Calculated properties

* Hf(CN₂)₂ (C2/c, no. 15): DFT-r2SCAN mass density 3.76 g/cc, signed distance to the hull of all other phases (positive above) 43 meV per atom, energy of cohesion 6.43 eV/atom
* Rb₂TaSbO₆ (Fm3̄m, no. 225): DFT-r2SCAN enthalpy of formation -2.2 eV/atom
* AlMoN₂ (P3̄m1, no. 164), constrained to the CrMoN₂ lattice: PET-OMat-S (machine-learned potential) lowest optical-branch frequency at the BZ center (negative for an imaginary mode) 227.3 1/cm
* YAu₂ (I4/mmm, no. 139): PET-OMAD-S (machine-learned potential) C44 43.44 GPa, Poisson's ratio from the Hill-averaged bulk and shear moduli 0.320, longitudinal wave velocity of the polycrystalline aggregate 3.535 km s⁻¹, shear sound speed (polycrystalline) 1.819 km s⁻¹, Debye temperature from elastic constants 222.9 K
* Si with 30% Ge, doped with 10^19.3 cm⁻³ Ga, grown at 900 °C: VASP (PBEsol) log10 of the free hole concentration p in cm⁻³ 19.30, solid solubility as log10(atoms/cm³) 20.42, thermodynamic supersaturation -0.360 eV
* Na₄SiSe₂S₂ (P2₁2₁2, no. 18): DFT-PBE enthalpy of formation -1.0 eV/atom
* wurtzite-stannite Cu₂HgSiS₄: a calculation of effective masses (r2SCAN on HSE06's structure, without spin-orbit coupling) smallest principal effective mass of holes 0.61 m_0, highest hole effective mass in any crystal direction 2.82 m_0, energy separation between the highest and second-highest valence bands at the VBM k-point 0.11 eV, closest approach in energy of the next band to the lowest conduction band in the vicinity of the CBM 0.50 eV, smallest energy separation to the next band among states near the valence band maximum 0.05 eV, larger of the average electron and hole effective masses in r2SCAN 1.21 m_0
* HfSe2S (P21/m): HSE06+D3 calculated direct gap E_g^dir 1.08 eV, calculated fundamental gap including spin–orbit effects 0.86 eV, mass density 7.25 g/cc, signed distance to the hull of all other phases (positive above) -25 meV per atom
* Ba2CaSn3O9 (P4/mmm): rigid-ion Morse (force field) lowest optical-branch frequency at the BZ center (negative for an imaginary mode) -47.91 1/cm
* Ir3Sn2S2 (R-3m): DFT-r2SCAN C33 225.3 GPa, C44 62.46 GPa, Poisson's ratio from the Hill-averaged bulk and shear moduli 0.283, longitudinal wave velocity of the polycrystalline aggregate 4.373 km s⁻¹, shear sound speed (polycrystalline) 2.406 km s⁻¹, Debye temperature from elastic constants 304.1 K
* CsTl2GaF6 (F-43m): DFT-HSE06 calculated direct gap E_g^dir 5.33 eV, mass density 6.22 g/cc, signed distance to the hull of all other phases (positive above) 13 meV per atom
* LiAsO₃ (C2/c, no. 15): DFT-r2SCAN cell volume per atom 12 Å³ per atom [experiment: volume = 11.80 Å³/atom (diffraction)]